DFT results

Zr5OsSn2 (I4/mcm) was studied in r²SCAN+rVV10, where its cell volume per atom equals 21.8 Å³/atom.
Within DFT (r2SCAN), Fe2BeAl (Fm-3m) (no spin) is found to have a cell volume per atom of 10.2 Å³/atom.
TaNb6Bi (Pm-3) was studied in DFT (r2SCAN), where its cell volume per atom equals 18.8 Å³/atom.
Nd4Ti4O9Se5 (Amm2) was studied in DFT (r2SCAN), where its cell volume per atom equals 17.4 Å³/atom.
Zr3NbN4 (Pm-3m) was studied in DFT (r2SCAN), where its cell volume per atom equals 11.7 Å³/atom.
Within PET-MAD-S 1.6 (machine-learned potential), zinc-blende GaSb (F-43m) is found to have a cell volume per atom of 28.9 Å³/atom.
Ba2CuUO6 (I4/m) was studied in r²SCAN+U, where its cell volume per atom equals 14.9 Å³/atom.
TaW3 (Cmmm) was studied in EAM (force field), where its cell volume per atom equals 16.3 Å³/atom.
AgAu3S2 (R-3m) was studied in r²SCAN+rVV10, where its cell volume per atom equals 22.7 Å³/atom.
WTaN2 (P3m1) was studied in DFT (r2SCAN), where its cell volume per atom equals 12.4 Å³/atom.
MgAl2O4 spinel (Fd-3m) was studied in DFT (r2SCAN), where its cell volume per atom equals 9.4 Å³/atom. Experiment gives MgAl2O4 (Fd-3m) a volume of 9.42 Å³/atom (diffraction).
Within PBE+D3(BJ), rutile SnO2 (P42/mnm) is found to have a cell volume per atom of 12.3 Å³/atom. In experiments on it, the volume is 11.97 Å³/atom (diffraction).
W5SiB2 (I4/mcm) was studied in DFT (r2SCAN), where its cell volume per atom equals 12.6 Å³/atom.
Pb2Hg4CdF10 (I4/mmm) was studied in DFT (r2SCAN), where its cell volume per atom equals 16.8 Å³/atom.
NaYF4 (P3) was studied in r²SCAN+rVV10, where its cell volume per atom equals 11.8 Å³/atom.
Within hybrid DFT (HSE06), CuHgAlSe3 (Cm) is found to have a cell volume per atom of 24.2 Å³/atom.
NaMgHfH5 (R3m) was studied in DFT (r2SCAN), where its cell volume per atom equals 10.1 Å³/atom.
Within PBE+U, Sr5Ni2BiO10 (I4/mmm) is found to have a cell volume per atom of 14.4 Å³/atom.
ZrNbN2 (P3m1) was studied in DFT (LDA), where its cell volume per atom equals 13.7 Å³/atom.
Within r²SCAN+rVV10, NbO2Br (Cmcm) is found to have a cell volume per atom of 17.1 Å³/atom.
Within AM05+SOC, HfPtSi (F-43m) (-1.2% biaxial strain in the (001) plane) is found to have a cell volume per atom of 18.0 Å³/atom. In the lab, unstrained HfPtSi (Pnma) shows a volume of 15.91 Å³/atom (diffraction).
Within DFT (r2SCAN), NaNi2S3 (P-3m1) is found to have a cell volume per atom of 18.2 Å³/atom.
Within r²SCAN+rVV10, scheelite-type NaTcO4 is found to have a cell volume per atom of 13.2 Å³/atom.
Within SevenNet-0 (machine-learned potential), AlB2-type LuB2 (P6/mmm) is found to have a cell volume per atom of 11.3 Å³/atom. Experiment gives it a volume of 11.26 Å³/atom (diffraction).